Calculated properties

r2SCAN gives ZrAuGe (space group Pnma, #62) an energy above hull of 38 meV/atom, a cohesive energy of 4.94 eV/atom, a states at Fermi level of 0.40 per eV per atom, an unenhanced Sommerfeld coefficient of 2.85 mJ/(mol K²), a density of 10.97 g/cm³ and a formation energy with spin-orbit coupling of -0.629 eV/atom.

r2SCAN gives Ir6In5B2 (space group P-62m, #189) an energy above hull of 26 meV/atom, a cohesive energy of 5.43 eV/atom, a states at Fermi level of 0.55 per eV per atom, an unenhanced Sommerfeld coefficient of 17.0 mJ/(mol K²), a density of 13.48 g/cm³ and a formation energy with spin-orbit coupling of -0.256 eV/atom.

r2SCAN predicts that Ba3Zn2Al4 (space group C2/m) has an energy above hull of 40 meV/atom, a cohesive energy of 2.85 eV/atom, a states at Fermi level of 0.46 per eV per atom, an unenhanced Sommerfeld coefficient of 9.81 mJ/(mol K²) and a density of 4.12 g/cm³.

r2SCAN predicts that Hf2TiSe4 (space group C2/m, #12) has an energy above hull of 24 meV/atom, a cohesive energy of 5.32 eV/atom, a states at Fermi level of 0.38 per eV per atom, an unenhanced Sommerfeld coefficient of 6.23 mJ/(mol K²), a density of 7.93 g/cm³ and a formation energy with spin-orbit coupling of -1.385 eV/atom.

r2SCAN predicts that TiFe4Si2 (space group P42/mnm, #136) has an energy above hull of 121 meV/atom, a cohesive energy of 4.95 eV/atom, a states at Fermi level of 0.60 per eV per atom, an unenhanced Sommerfeld coefficient of 9.94 mJ/(mol K²) and a density of 6.13 g/cm³.

r2SCAN gives Hf2CoRu5B2 (space group P4/mbm, #127) an energy above hull of 0.0 meV/atom, a cohesive energy of 6.70 eV/atom, a states at Fermi level of 0.40 per eV per atom, an unenhanced Sommerfeld coefficient of 9.5 mJ/(mol K²), a density of 12.01 g/cm³ and a formation energy with spin-orbit coupling of -0.566 eV/atom.

r2SCAN gives Ca3Au3Ga (space group C2/m, #12) an energy above hull of 42 meV/atom, a cohesive energy of 3.54 eV/atom, a states at Fermi level of 0.54 per eV per atom, an unenhanced Sommerfeld coefficient of 8.96 mJ/(mol K²), a density of 7.74 g/cm³ and a formation energy with spin-orbit coupling of -0.791 eV/atom.

r2SCAN predicts that Ca3Ir (space group Pnma) has an energy above hull of 0.0 meV/atom, a cohesive energy of 3.67 eV/atom, a states at Fermi level of 0.43 per eV per atom, an unenhanced Sommerfeld coefficient of 4.04 mJ/(mol K²), a density of 4.51 g/cm³ and a formation energy with spin-orbit coupling of -0.301 eV/atom.

r2SCAN predicts that FePdPt4 (space group P4/mmm, #123) has an energy above hull of 64 meV/atom, a cohesive energy of 5.41 eV/atom, a states at Fermi level of 1.06 per eV per atom, an unenhanced Sommerfeld coefficient of 15.00 mJ/(mol K²), a density of 17.65 g/cm³ and a formation energy with spin-orbit coupling of -0.155 eV/atom.

r2SCAN+rVV10 gives LaSnSe (space group P4/nmm, #129) an energy above hull of 18 meV/atom, a cohesive energy of 5.03 eV/atom, a states at Fermi level of 0.51 per eV per atom, an unenhanced Sommerfeld coefficient of 3.63 mJ/(mol K²), a density of 6.60 g/cm³ and a formation energy with spin-orbit coupling of -1.566 eV/atom.

r2SCAN predicts that PrRhSi2 (space group Cmcm, #63) has an energy above hull of 1 meV/atom, a states at Fermi level of 0.43 per eV per atom, an unenhanced Sommerfeld coefficient of 4.04 mJ/(mol K²) and a density of 6.60 g/cm³.

r2SCAN+rVV10 gives In2BiTe (space group R-3m, #166) an energy above hull of 48 meV/atom, a cohesive energy of 2.78 eV/atom, a states at Fermi level of 0.35 per eV per atom, an unenhanced Sommerfeld coefficient of 3.32 mJ/(mol K²), a density of 7.90 g/cm³ and a formation energy with spin-orbit coupling of -0.200 eV/atom.

r2SCAN predicts that Zr2RhPd (space group Amm2) has an energy above hull of 0.0 meV/atom, a cohesive energy of 6.01 eV/atom, a states at Fermi level of 0.77 per eV per atom, an unenhanced Sommerfeld coefficient of 7.28 mJ/(mol K²) and a density of 8.78 g/cm³.

r2SCAN gives La6YGa2 (space group C2/m, #12) an energy above hull of 48 meV/atom, a cohesive energy of 4.01 eV/atom, a states at Fermi level of 0.94 per eV per atom, an unenhanced Sommerfeld coefficient of 19.89 mJ/(mol K²) and a density of 6.06 g/cm³.

r2SCAN predicts that AgPdBrF2 (space group Cmcm, #63) has an energy above hull of 48 meV/atom, a cohesive energy of 2.99 eV/atom, a states at Fermi level of 0.23 per eV per atom, an unenhanced Sommerfeld coefficient of 2.75 mJ/(mol K²) and a density of 6.63 g/cm³.

r2SCAN predicts that Ag4Au5In (space group P4/mmm, #123) has an energy above hull of 46 meV/atom, a cohesive energy of 3.17 eV/atom, a states at Fermi level of 0.32 per eV per atom, an unenhanced Sommerfeld coefficient of 7.4 mJ/(mol K²), a density of 14.07 g/cm³ and a formation energy with spin-orbit coupling of -0.068 eV/atom.

r2SCAN gives Hf2CoNi (space group P4/mmm, #123) an energy above hull of 76 meV/atom, a cohesive energy of 5.91 eV/atom, a states at Fermi level of 0.71 per eV per atom, an unenhanced Sommerfeld coefficient of 6.64 mJ/(mol K²), a density of 12.42 g/cm³ and a formation energy with spin-orbit coupling of -0.391 eV/atom.

r2SCAN gives Mg4Rh2PdAg (space group R-3m, #166) an energy above hull of 9 meV/atom, a cohesive energy of 3.59 eV/atom, a states at Fermi level of 0.25 per eV per atom, an unenhanced Sommerfeld coefficient of 4.64 mJ/(mol K²) and a density of 6.92 g/cm³.

r2SCAN gives NiAl12 (space group Im-3) an energy above hull of 85 meV/atom, a cohesive energy of 3.71 eV/atom, a states at Fermi level of 0.43 per eV per atom, an unenhanced Sommerfeld coefficient of 13.1 mJ/(mol K²) and a density of 3.08 g/cm³.

r2SCAN gives Nb2MoRu5B2 (space group P4/mbm, #127) an energy above hull of 1 meV/atom, a cohesive energy of 6.66 eV/atom, a states at Fermi level of 0.28 per eV per atom, an unenhanced Sommerfeld coefficient of 6.6 mJ/(mol K²) and a density of 10.27 g/cm³.

r2SCAN gives Zr6Ga2Al (space group P-62m, #189) an energy above hull of 59 meV/atom, a cohesive energy of 5.25 eV/atom, a states at Fermi level of 0.72 per eV per atom, an unenhanced Sommerfeld coefficient of 15.21 mJ/(mol K²) and a density of 6.27 g/cm³.

r2SCAN gives Sc8Ga2Ge (space group C2/m, #12) an energy above hull of 93 meV/atom, a cohesive energy of 4.22 eV/atom, a states at Fermi level of 0.61 per eV per atom, an unenhanced Sommerfeld coefficient of 15.9 mJ/(mol K²) and a density of 3.97 g/cm³.

r2SCAN predicts that Sr4Ag3Zn (space group Pmm2, #25) has an energy above hull of 0.0 meV/atom, a cohesive energy of 2.42 eV/atom, a states at Fermi level of 0.57 per eV per atom, an unenhanced Sommerfeld coefficient of 10.64 mJ/(mol K²) and a density of 4.85 g/cm³.

r2SCAN predicts that HfVCo (space group Amm2) has an energy above hull of 70 meV/atom, a cohesive energy of 5.46 eV/atom, a states at Fermi level of 0.71 per eV per atom, an unenhanced Sommerfeld coefficient of 5.04 mJ/(mol K²), a density of 10.91 g/cm³ and a formation energy with spin-orbit coupling of -0.210 eV/atom.

r2SCAN gives SrYIn4O8 (space group R3m, #160) an energy above hull of 120 meV/atom, a cohesive energy of 4.98 eV/atom, a states at Fermi level of 0.11 per eV per atom, an unenhanced Sommerfeld coefficient of 3.6 mJ/(mol K²) and a density of 6.00 g/cm³.

r2SCAN+U predicts that Zn3Cr4PaO12 (space group Im-3, #204) has an energy above hull of 142 meV/atom, a states at Fermi level of 0.35 per eV per atom, an unenhanced Sommerfeld coefficient of 16.6 mJ/(mol K²), a density of 6.86 g/cm³ and a formation energy with spin-orbit coupling of -2.316 eV/atom.

r2SCAN predicts that Y4Co3Zn (space group Pmm2) has an energy above hull of 66 meV/atom, a cohesive energy of 4.14 eV/atom, a states at Fermi level of 0.56 per eV per atom, an unenhanced Sommerfeld coefficient of 10.64 mJ/(mol K²) and a density of 5.73 g/cm³.

r2SCAN gives Sr2Ir3O9 (space group I23) an energy above hull of 12 meV/atom, a cohesive energy of 5.19 eV/atom, a states at Fermi level of 0.13 per eV per atom, an unenhanced Sommerfeld coefficient of 4.2 mJ/(mol K²), a density of 7.72 g/cm³ and a formation energy with spin-orbit coupling of -1.607 eV/atom.

r2SCAN gives MgPt (space group P4/mmm) an energy above hull of 23 meV/atom, a cohesive energy of 4.58 eV/atom, a states at Fermi level of 0.28 per eV per atom, an unenhanced Sommerfeld coefficient of 1.34 mJ/(mol K²), a density of 11.78 g/cm³ and a formation energy with spin-orbit coupling of -0.847 eV/atom. Experimentally, MgPt (P213) has a formation enthalpy of -157 kJ/mol (at 298 K, by solution calorimetry).

r2SCAN predicts that Ho2Ru3Ge5 (space group Ibam, #72) has an energy above hull of 0.0 meV/atom, a states at Fermi level of 0.14 per eV per atom, an unenhanced Sommerfeld coefficient of 3.4 mJ/(mol K²) and a density of 9.53 g/cm³.

r2SCAN predicts that NiZnGa (space group Pmmm, #47) has an energy above hull of 50 meV/atom, a cohesive energy of 3.27 eV/atom, a states at Fermi level of 0.36 per eV per atom, an unenhanced Sommerfeld coefficient of 2.52 mJ/(mol K²) and a density of 7.27 g/cm³.

r2SCAN gives Zr12Co6Sb (space group Im-3) an energy above hull of 135 meV/atom, a cohesive energy of 5.41 eV/atom, a states at Fermi level of 0.96 per eV per atom, an unenhanced Sommerfeld coefficient of 43.1 mJ/(mol K²), a density of 7.12 g/cm³ and a formation energy with spin-orbit coupling of -0.195 eV/atom.